Calculated properties

When h-scandium(III) nitride is calculated with DFT-PBE (remark: doubtful), the static dielectric constant is 34.8. As measured, ScN (Fm-3m) has a static permittivity of 29.5 (film, spectroscopic ellipsometry).

We ran DFT-PBEsol on MgZn2Se3 (I-4m2) and found that its static dielectric constant is 9.2.

We ran DFT (r2SCAN) on trigonal ordered AlP₀.₅As₀.₅ (No. 156) ((0001) in-plane biaxial strain of +1%) and found that its static dielectric constant is 10.0.

We ran DFT-PBEsol on InAl2PAs2 (I-4m2) (remark: doubtful) and found that its static dielectric constant is 12.9.

When half-Heusler TiRhSb is calculated with r²SCAN+rVV10, the static dielectric constant is 25.4.

When KMgSb (P4/nmm) (-4.5% biaxial strain in the (001) plane) is calculated with DFT (LDA), the static dielectric constant is 11.4.

When w-boron nitride (No. 186) (+2% [0001] uniaxial strain) is calculated with DFT-PBEsol, the static dielectric constant is 7.0. Experimentally, unstrained BN (hexagonal, P63/mmc) has a static permittivity of 4 (ceramic, hot isostatically pressed, porosity up to 2%).

When trigonal Lu₂AgBiTe₂ (No. 164) is calculated with r²SCAN+rVV10, the static dielectric constant is 25.8.

When rhombohedral LaPaO₄ (No. 166) is calculated with DFT (r2SCAN), the static dielectric constant is 21.9.

We ran DFT-PBE on trigonal TiSiC₂ (No. 156) (remark: doubtful) and found that its static dielectric constant is 22.0.

When rhombohedral ScInGa₂O₆ (No. 146) is calculated with DFT-PBE, the static dielectric constant is 17.7.

When RbLuAsI (R3m) (at 2 GPa) is calculated with DFT-PBEsol, the static dielectric constant is 11.0.

We ran DFT-PBE on cubic InB₃N₄ (No. 215) and found that its static dielectric constant is 14.2.

When trigonal ordered In₀.₅Al₀.₅P (No. 156) is calculated with DFT-PBE, the static dielectric constant is 11.9.

We ran r²SCAN+rVV10 on rhombohedral K₄Te₃ (No. 166) and found that its static dielectric constant is 8.3.

When α-PbO2-type titanium(IV) oxide is calculated with DFT (LDA), the static dielectric constant is 56.5. When TiO2 (rutile, P42/mnm) is measured, the static permittivity is 85 (ceramic, 99.5% TiO2).

When α-sodium tetrathiophosphate is calculated with DFT-PBE, the static dielectric constant is 9.8.

We ran DFT (r2SCAN) on tetragonal KLi₂PS₄ (No. 121) and found that its static dielectric constant is 7.0.

We ran DFT-PBE on hawleyite (cadmium monosulfide) ((111) in-plane biaxial strain of -0.75%) (remark: doubtful) and found that its static dielectric constant is 10.1. As measured, unstrained CdS (P63mc) has a static permittivity of 9.02 (300 K, for shear acoustic mode).

We ran DFT-PBE on rhombohedral magnesium titanium trioxide (No. 161) (at the lattice parameters of MgSiO₃) and found that its static dielectric constant is 17.7. In the lab, unstrained MgTiO3 (R-3) shows a static permittivity of 16.5 (ceramic, at microwave frequency, sintered at 1350 C, slow cooled).

When triclinic TaWO₅(ClO₂) (No. 2) is calculated with DFT (r2SCAN), the static dielectric constant is 28.9.

When trigonal NaTlRe₂O₈ (No. 164) is calculated with r²SCAN+rVV10, the static dielectric constant is 5.8.

When hexagonal platinum disulphide (No. 186) (at the lattice parameters of SnS₂) is calculated with PBE+D3(BJ) (remark: doubtful), the static dielectric constant is 12.6.

We ran DFT (r2SCAN) on monoclinic Bi₂ZnPdO₆ (No. 15) and found that its static dielectric constant is 39.5.

We ran DFT (r2SCAN) on In6WO12 (R-3) and found that its static dielectric constant is 35.8.

We ran DFT (r2SCAN) on corundum-type diindium trioxide (sheared by +1.5% between the [11̄00] and [0001] axes) and found that its static dielectric constant is 12.1.

When wurtzite zinc monosulfide (No. 186) is calculated with DFT-PBEsol, the static dielectric constant is 8.9. Experimentally, ZnS (zincblende, F-43m) has a static permittivity of 8.5.

We ran DFT-PBEsol on rhombohedral ZnGeSn₂O₆ (No. 146) and found that its static dielectric constant is 38.6.

We ran DFT (r2SCAN) on rhombohedral InSbSe₂ (No. 160) and found that its static dielectric constant is 109.7.

When hexagonal gallium mononitride (No. 194) is calculated with DFT-PBEsol, the static dielectric constant is 50.3. Measurements on GaN (P63mc) find a static permittivity of 9 (300 K).

When rhombohedral ZnGaSbTe (No. 160) is calculated with r²SCAN+rVV10, the static dielectric constant is 13.1.

We ran DFT (r2SCAN) on monoclinic yttrium cyanamide (No. 12) and found that its static dielectric constant is 8.1.